DFT results

[r2SCAN with HSE06 band edges] YCuW2O8 [P-1], Y-site Pm (Pm_Y), optimal growth conditions for forming the defect: formation energy for E_F in the middle of the band gap = 0.17 eV
[r2SCAN+rVV10] cubic CoSi2(110) with an orthorhombic Ag3Sn(100) overlayer: separation work = 2.23 J/m^2, shortest nearest-neighbour distance across the interface = 2.47 Å, work function difference (Ag3Sn minus CoSi2) = -0.552 eV
[r2SCAN] K3Sn(HF2)F6 [C2/c]: wavenumber of the most intense infrared band = 1551 cm-1, I_IR of the strongest band = 3702 km/mol, total integrated IR intensity = 5896 km/mol, highest polar longitudinal optical phonon frequency = 1698 cm-1
[PBEsol] RbBiTe2 [R-3m]: m_e* = 0.14 m_0
[r2SCAN+rVV10] amorphous (ZrO2)0.89(HfO2)0.11 (remark: a learned potential made the glass; this method failed its lab check; its conductivities tend to be low): Allen-Feldman thermal conductivity at 600 K = 1.20 W m⁻¹ K⁻¹
[revPBE+D3] K2ZnSn2Se6 [P4/ncc]: a = 8.062 Å, unit cell dimension c = 19.457 Å [experiment: a = 8.151, c = 19.57 Å (293 K, diffraction)]
[r2SCAN+rVV10] CuTe2Se2 [C2/c]: maximum ρλ over the transport axes = 51.1 ×10⁻¹⁶ Ω m²
[r2SCAN] Fe2VTe4 [C2/m]: average volume of iron atoms by Bader partitioning = 13.4 Å3, average volume of vanadium atoms by Bader partitioning = 12.1 Å3, average volume of tellurium atoms by Bader partitioning = 35.8 Å3